r²SCAN with HSE06 band edges gives a Ba atom occupying a Rb lattice site in Rb2Cu2TiS4 [#132] (growth conditions most conducive to defect formation) (remark: further charges may be stable) a defect formation energy E^f for a mid-gap Fermi level of 0.60 eV.
r²SCAN predicts that ε-InSe (+2.4% [0001] uniaxial strain) has a calculated bandgap of 1.03 eV. Measurements on unstrained InSe (P-6m2) find a band gap of 1.31 eV (4 K, near-band-edge photoluminescence peak).